Calculated properties

NaCl-type calcium telluride, pressure: 1 GPa by SevenNet-0+D3(BJ) (machine-learned potential) → atomic volume 30.7 Å³/atom [observed: CaTe (Fm-3m) at ambient pressure: volume = 31.93 Å³/atom (diffraction)]